Computed values

r²SCAN with HSE06 band edges run on Br₃Cu₃P₄S₃ [Pnma], S vacancy, direct coordinates 0.44 0.25 0.38, Wyckoff symbol 4c finished: number of unpaired spins in charge state 0 = 0.00, number of unpaired spins in charge state -1 = 1, number of unpaired spins in charge state -2 = 0.00
r²SCAN run on CAS2(101̄2) slab [P3̄c1] finished: surface formation energy = 0.98 J/m^2
r²SCAN run on AlMn₅ [Cmmm] finished: electric field gradient (EFG) Vzz at aluminum nuclei = 0.36 ×10²¹ V/m², aluminum electric field gradient (EFG) asymmetry parameter = 0.76, Al quadrupolar coupling magnitude = 1.27 MHz, highest zero-field quadrupole resonance frequency of the Al nuclei = 0.351 MHz
HSE run on CdMg₂Te₅Zn₂ [I4̄m2], Te-site F, 4f position, fractional coordinates 0, 0.5, 0.65 finished: trap level Et − Ev (-1/+1) = 1.80 eV, trap depth Ec − Et (-1/+1) = 0.52 eV
r²SCAN+rVV10 run on trigonal BaZnO₂(101̄0) with a benitoite-type BaTiSi₃O₉(0001) overlayer finished: shortest interatomic distance across the interface = 1.60 Å, interface dipole (ID) = 3.05 eV
r²SCAN+rVV10 run on AuCoTe₄ [C2/m] finished: spectral width of the indefinite-permittivity range = 0.00 eV, ⟨ε2^inter⟩ (800–2500 nm) = 44
r²SCAN+U run on Mg₃Ni₅O₈ [R3̄m] finished: volume = 9.2 A^3/atom
r²SCAN run on CCo₃Ta₃ [Fd3̄m] finished: max. atomic moment = 1.72 μB, saturation magnetisation μ_0M_s = 0.55 T, unsigned degree of spin polarisation at EF = 0.00 %, ferromagnetic stabilization energy relative to the lowest competing magnetic order = 24 meV per magnetic atom
HSE run on silver gallium sulfide [P3m1] finished: volume = 19.0 A^3/atom [lab value: AgGaS2 (I-42d): volume 21.30 Å³/atom (diffraction)]
r²SCAN run on CaHf5TiTaCo7Sb7As [R3m] finished: shear elastic modulus = 75 GPa, Young modulus = 187 GPa
HISS run on Sb2InSn [P4/mmm] finished: calculated bandgap = 0.00 eV
r²SCAN+rVV10 run on AgCuHgSe₄Sn [I4̄] finished: shear elastic modulus = 15.3 GPa, Young modulus = 42.1 GPa, lateral contraction ratio ν = 0.38, density = 6.46 g/cc, bulk modulus B = 57.5 GPa, Ranganathan–Ostoja-Starzewski anisotropy index = 0.96